| formula | symmetry | case | theory | remark | result | expt. |
|---|---|---|---|---|---|---|
| La₂ThGa | Cmcm | - | r2SCAN | - | volume 31.2 Å³/atom | - |
| KFe₂(PO₄)₂ | R3̄ | - | r2SCAN | - | formation energy -2.16 eV/atom | - |
| cubic CdF₂ | - | at 5 GPa | WC | - | mean electron effective mass 0.37 m_e | CdF2 (Fm-3m) at ambient pressure: electron mass 0.4 m_e |
| BaVF7 | P312 | - | r²SCAN+U | - | formation energy -3.27 eV/atom | - |
| La2ThO4Te | P4/mmm | - | r2SCAN | - | density 7.53 g/cm³; energy above competing phases 14 meV/atom; cohesive energy 7.05 eV/atom | - |
| NaScSe₂ | Fd3̄m | - | r2SCAN | - | formation energy -1.83 eV/atom | - |
| Na₅PrW₄O₁₆ | I4₁/a | - | HSE06 | 4f levels left out | calculated band gap 5.81 eV | - |
| hcp Hf | - | ε_biax = -2% in the (0001) plane | PBE | - | volume 22.0 Å³/atom | unstrained Hf (P63/mmc): volume 22.35 Å³/atom (diffraction) |
| BeH(NH₂) | I2₁2₁2₁ | - | r2SCAN | - | formation energy -0.47 eV/atom | - |
| Lu3ThSn2C2 | P3m1 | - | PBEsol | - | density 10.12 g/cm³; states at Fermi level 0.39 per eV per atom | - |
| GeNCl | Pca2₁ | - | r²SCAN, averaged at 300 K | - | mean hole mass 3.73 mₑ | - |
| TaW2MoC4 | Pmm2 | - | r2SCAN | - | lowest optical phonon at the zone centre (negative if imaginary) 150.9 cm⁻¹ | - |
| LuCuSn | P6₃mc | - | r2SCAN | - | net magnetic moment 0.00 μB/atom | - |
| Mn₂O₃ | C2/m | - | r²SCAN+U+rVV10 | - | net magnetic moment 0.00 μB/atom | - |
| Mg₂CdAs₂ | P3m1 | - | a calculation of effective masses (r²SCAN on HSE06's structure, without spin-orbit coupling) | - | hole mass in the lightest direction 0.16 mₑ; hole mass in the heaviest direction 1.22 mₑ; holes' distance to the next band at their edge 0.19 eV; electrons' least distance to the next band, among the states near their edge 0.88 eV; holes' least distance to the next band, among the states near their edge 0.09 eV; distance from the electrons' edge to the other spin's 0.00 eV | - |
| LiSr₂MnH₆ | Fm3̄m | - | PBE | - | net magnetic moment 0.00 μB/atom | - |
| V₂WRuP₄ | P2₁ | - | r2SCAN | - | density 7.72 g/cm³; cohesive energy 5.34 eV/atom; states at Fermi level 0.53 per eV per atom | - |
| Cs₃AuF₆ | C2/m | - | PBEsol | - | net magnetic moment 0.00 μB/atom | - |
| ScCo₅ | P6/mmm | - | r2SCAN | - | density 7.26 g/cm³; energy above competing phases 47 meV/atom; cohesive energy 4.70 eV/atom | - |
| zinc-blende BeS | - | +1.6% [111] uniaxial strain | PBEsol | - | lowest optical phonon at the zone centre (negative if imaginary) 558.7 cm⁻¹; mean lattice thermal conductivity at 300 K 166.7 W/(m K); lattice thermal conductivity across the c axis at 300 K 169.9 W/(m K); lattice thermal conductivity along the c axis at 300 K 160.2 W/(m K); mean lattice thermal conductivity at 300 K with a single isotope of each element 182.6 W/(m K) | - |
| CoF3 | Imma | - | r²SCAN+U fit to orders, Monte Carlo | - | Néel temperature by the fit to orders 421 K | CoF3 (rhombohedral): Néel temperature 460 K (G-type) |
| α-SrUO₄ | - | - | r²SCAN+rVV10 | - | density 7.94 g/cm³; cohesive energy 6.72 eV/atom | - |
| β-KBiS₂ | - | - | PBEsol | - | lattice constant a 4.091 Å; lattice constant c 22.01 Å; density 4.875 g/cm³; mean distance to the nearest neighbour 2.917 Å | a = 4.12, c = 22.09 Å (single crystal, single-crystal X-ray diffraction) |
| KAs₄O₆Br | P6/mmm | - | HSE06 | - | calculated band gap 4.31 eV | - |